Simulation summary

Experimentally, CsNiCl3 (P63/mmc) has an optical gap of 3.51 eV (powder, diffuse reflectance). At the HSE06 level, hexagonal caesium nickel chloride [P6$_{3}$/mmc] shows a calculated least direct gap of 4.47 eV. At the r2SCAN level, orthorhombic Ca-Zn-In compound Ca$_{3}$ZnIn [Cmcm] shows an electrons per atom (filled shells, Zn 3d) of 10, a band centre from the Fermi level (filled shells, Zn 3d) of -7.14 eV, an electrons per atom (filled shells, In 5s) of 1.6, a band centre from the Fermi level (filled shells, In 5s) of -5.26 eV, an electrons per atom (filled shells, In 5p) of 3.7 and a band centre from the Fermi level (filled shells, In 5p) of -1.21 eV. According to r2SCAN, hexagonal Sc$_{3}$Al$_{3}$C$_{2}$O$_{5}$ [P6$_{3}$/mmc] has an electron mass (in the ab plane) of 0.39 m_e and an electron mass (along c) of 5.8 m_e. According to r2SCAN, KAg2Hg2F7 [Imm2] has an electron density of states mass of 0.52 m_e, an effective density of conduction states at 300 K of 9.4e+18 per cm³, a distance to the next conduction band of 1.68 eV, a hole mass of 27 m_e, a hole density of states mass of 30 m_e and an effective density of valence states at 300 K of 4.2e+21 per cm³.